Simulation summary

At the r2SCAN meta-GGA level, Sr2(PO4)F (I-42d, #122) shows a calculated band gap of 5.64 eV.

According to r2SCAN meta-GGA, YPaPt2 (Fm-3m, #225) has a calculated band gap of 0.00 eV.

According to r²SCAN+U, FeVO3 (Pna21, #33) has a calculated band gap of 1.05 eV.

According to DD-r²SCANH with spin-orbit coupling, 2H-AuAlO2 has a calculated band gap of 1.82 eV.

According to r²SCAN+rVV10, CaAuAs (P63/mmc) has a calculated band gap of 0.00 eV.

At the r2SCAN meta-GGA level, Ba2InO3Cl (P4/nmm, #129) shows a calculated band gap of 2.64 eV.

According to r2SCAN meta-GGA, BaMg2S3 (Cc, #9) has a calculated band gap of 3.27 eV.

At the r2SCAN meta-GGA level, Pt5SiSb (P4/mmm) shows a calculated band gap of 0.00 eV.

According to r²SCAN+rVV10, Sn4SSe3 (Imma) has a calculated band gap of 0.00 eV. In the lab, Sn4SSe3 (alloy, Pnma) shows a band gap of 0.99 eV (77 K).

According to HSE06 hybrid DFT, TlAuSe2 (P4/mbm, #127) has a calculated band gap of 0.00 eV.

According to DFT (PBE), B3P3N8 (P-6, #174) has a calculated band gap of 1.24 eV.

At the HSE06 hybrid DFT level, Be2Al2S5 (C2, #5) shows a calculated band gap of 3.87 eV.

According to HSE06 hybrid DFT, RbSbSe2 (C2/c, #15) has a calculated band gap of 2.03 eV.

According to HSE06 with spin-orbit coupling, CuAlGe2As4 (I-4, #82) has a calculated band gap of 0.87 eV.

According to HSE06 hybrid DFT, anti-Ruddlesden-Popper Na4OI2 has a calculated band gap of 3.74 eV.

According to HSE06@PBE, Ga2AlSb3 (I-4m2, #119) has a calculated band gap of 1.02 eV.